DFT results

formula & space group & system & functional & remark & result & lab value \\
\hline
cubic scandium tin oxide (Sc$_6$Sn$_2$O) & Fm$\bar{3}$m & - & r2SCAN & - & abs(m$_{spin}$) on Sc (SOC) 0.35 μ_B; total spin moment M$_{spin}$ with spin–orbit coupling (SOC) 4.62 μB per formula unit & - \\
tetragonal intermetallic CrRu$_4$Ga$_3$ & I4/mmm & - & r2SCAN & - & electronic density of states at the Fermi level N(E$_F$) 0.82 per eV per atom & - \\
monoclinic Ni(C$_2$H$_8$N$_2$)(C$_2$O$_4$) & C2/m & - & r²SCAN+rVV10 & - & principal component of the electric field gradient at the nitrogen site -6.56 ×10²¹ V/m²; η$_Q$(N) 0.32; magnitude of C$_Q$(N) 3.24 MHz; highest ν$_{NQR}$(N) 2.69 MHz; principal component of the electric field gradient at the nickel site -5.46 ×10²¹ V/m²; η$_Q$(Ni) 0.02 & - \\
monoclinic radium bismuth fluoride (RaBi$_2$F$_8$) & C2/m & - & r2SCAN & - & average QTAIM charge of Ra 1.79 e; average QTAIM charge of Bi 2.28 e; average QTAIM charge of F -0.79 e & - \\
orthorhombic zirconium iron silicide (Zr$_3$Fe$_2$Si$_3$) & Cmcm & (021) facet, Zr-terminated, with Si beneath & r2SCAN & - & work function Φ 3.53 eV & - \\
orthorhombic strontium lanthanum rhodium oxide (SrLaRh$_2$O$_6$) & Pmn2$_1$ & - & r2SCAN & - & electronic density of states at the Fermi level N(E$_F$) 0.39 per eV per atom & - \\
rhombohedral GaGeS & R$\bar{3}$m & - & r²SCAN+SOC & The undoped crystal's own electrons and holes change the coefficient by 10 μV/K or more up to 10¹⁸ per cm³ at 600 K and up to 10¹⁹ at 900 K, and the second set's often at heavier doping and lower temperature too. Those values, of which some even have their sign reversed, hang on the gap, and on giving electrons and holes the same relaxation time. r2SCAN usually makes a gap too narrow. HSE06 gives these bands a gap of 0.67 eV & intrinsic conductivity normalised by the relaxation time τ at 300 K 0.0023 ×10¹⁸ per Ω m s; intrinsic conductivity normalised by the relaxation time τ at 600 K 0.13 ×10¹⁸ per Ω m s; intrinsic conductivity normalised by the relaxation time τ at 900 K 0.60 ×10¹⁸ per Ω m s & - \\
tetragonal intermetallic Rh$_8$Sn(100) surface & I4/mmm & 8.1 Å film & LDA & - & work function Φ 4.82 eV & - \\
gallium nitride (GaN) & - & Mn interstitial & r²SCAN with HSE06 band edges & - & (+3/+2) triple donor level above the valence band 0.14 eV; (+3/+2) triple donor level below the conduction band 3.05 eV; (+2/+1) double donor level above the valence band 2.55 eV; (+2/+1) double donor level below the conduction band 0.64 eV; (+1/0) donor level above the valence band 2.89 eV; donor ionization energy (+1/0) 0.30 eV & - \\
monoclinic silver selenide (AgSe) & C2/c & - & r2SCAN & - & luminous transmittance T$_{lum}$ for a 10 nm thin film 45 %; spectral width of the indefinite-permittivity range 0.50 eV; mean ε2 over 800–2500 nm (interband only, no Drude term) 10 & - \\
monoclinic PdNb$_2$S$_3$Se$_3$ & Cm & freestanding sheet, 2 layers & rev-vdW-DF2 & doubtful & work function Φ 5.37 eV & - \\
orthorhombic beryllium aluminum selenide (BeAl$_2$Se$_4$) & Pmn2$_1$ & - & r²SCAN+rVV10 & - & magnetization M 0.00 μ_B/atom & - \\
non-crystalline (ZnO)$_{0.768}$(Ga$_2$O$_3$)$_{0.081}$(WO$_3$)$_{0.151}$ & - & - & r²SCAN+rVV10 & a learned potential made the glass & electronic dielectric constant ε$_{el}$ 4.01; static dielectric constant κ 13.8 & - \\
orthorhombic tungsten arsenide (WAs$_2$) & Cmc2$_1$ & - & r2SCAN & - & interband ε$_2$ at 3 eV 17; interband ε$_2$ at 5 eV 18 & - \\
tetragonal intermetallic CaPd$_4$Bi$_2$ & P4$_2$/mnm & - & r2SCAN & - & principal component of the electric field gradient at the calcium site 0.68 ×10²¹ V/m²; η$_Q$(Ca) 0.09; magnitude of C$_Q$(Ca) 0.670 MHz; highest ν$_{NQR}$(Ca) 0.144 MHz; principal component of the electric field gradient at the palladium site -2.59 ×10²¹ V/m²; η$_Q$(Pd) 0.00 & - \\
monoclinic LaGaSeS & Pm & - & r2SCAN & - & cell volume per atom 23.9 Å^3/atom & - \\
Ti3MnGa2C2 & P3m1 & - & r2SCAN & - & cell volume per atom 13.0 Å^3/atom & - \\
orthorhombic barium selenide (BaSe$_3$) & Cmcm & (001) facet, 11.7 Å film & HSE06 & - & theoretical minimum direct band gap 1.510 eV & bulk BaSe3 (P-421m): smallest direct gap 1.7 eV (powder, optical absorption edge) \\
V2Re & I4/mmm & - & r2SCAN & - & principal component of the electric field gradient at the vanadium site 0.27 ×10²¹ V/m²; η$_Q$(V) 0.00; magnitude of C$_Q$(V) 0.344 MHz; highest ν$_{NQR}$(V) 0.074 MHz; principal component of the electric field gradient at the rhenium site -2.31 ×10²¹ V/m²; η$_Q$(Re) 0.00 & - \\
tetragonal cesium neodymium tantalum oxide (CsNdTa$_2$O$_7$) & P4/mmm & - & r2SCAN & - & minimum Ta–O interatomic distance 1.79 Å; minimum Nd–O interatomic distance 2.65 Å; minimum Cs–O interatomic distance 3.21 Å & - \\
monoclinic intermetallic Sc$_4$FePt & C2/c & - & r2SCAN & - & electronic density of states at the Fermi level N(E$_F$) 0.68 per eV per atom & - \\
monoclinic copper indium oxide (Cu$_3$In$_3$O$_8$) & P2$_1$/c & at 600 K & r2SCAN & - & median mean free path of heat carriers 32 nm; median group speed of heat-conducting phonon modes 2.8 km/s; thermal-conductivity-weighted median phonon lifetime 9.0 ps & - \\
tetragonal intermetallic MnRu$_4$Pb$_3$ & I4/mmm & -0.8% biaxial strain in the (001) plane & PBEsol & - & DOS near E$_F$ (about ±0.4 eV) 0.635 states/eV per atom; maximum site-projected spin moment 3.463 μ_B; E$_{strained}$ − E$_{unstrained}$ 1.749 meV/atom; average in-plane stress (σ$_{xx}$ + σ$_{yy}$)/2 (tensile > 0) -2.112 GPa & - \\
tetragonal Rb$_2$NaHfOF$_5$ & I4mm & - & r²SCAN+SOC & - & valence-band spin splitting 0.00 meV; conduction-band spin splitting Δ$_c$ 0.00 meV & - \\